First-principles data

AM05 gives barium cobalt oxide (BaCo3O4) [Cmmm, #65] a calculated VBM–CBM gap of 0.00 eV.
r²SCAN predicts that Nb12MnAl3 intermetallic [Pmmm, #47] has a worst-axis ρ_0λ of 17.3 ×10⁻¹⁶ Ω m² and a spin polarization of the current of -16 %.
SG4 gives the (100) surface plane of strontium zinc bismuth antimonide (SrZnBiSb) [I4/mmm, #139] (6.7 Å film) a work function Φ of 3.84 eV.
r²SCAN+U predicts that a (10-2)-oriented K2Fe(SO4)2·6H2O surface [P2_1/c, #14] (top layer a half layer of H, then a half layer of H and H) has an outward relaxation of surface H atoms relative to the slab center of -1.00 angstrom.
an optimally tuned hybrid (PBE-based) predicts that SbSiTe3 [R-3, #148] has a tuned amount of Fock exchange in the short range of 21.6 % and a ⟨r²⟩ − ⟨r⟩² of the Wannier function used for tuning of 4.97 Å².
r²SCAN predicts that Mg2BN2Cl [Pbca, #61] (at 300 K) has a cubic anharmonic force as a percentage of the harmonic force at classical thermal displacements of 15, a percentage contribution of four-phonon processes to the scattering of heat-carrying phonons of 20 and a wave-like tunneling share of κ_L in percent of 22.
r²SCAN gives Co2B [I4/mcm] a local magnetic moment on Co of 1.43 μB and a local magnetic moment on B of -0.07 μB. Experiment gives it an ordered moment of 0.81 μB (single crystal, for Co, magnetometry).
r²SCAN + SOC gives lanthanum iron boride (LaFe2B2) [I4/mmm, #139] a local orbital moment on Fe for spin quantisation along the c axis of 0.028 μB and a m_L(Fe) with spins along the a direction of 0.049 μB.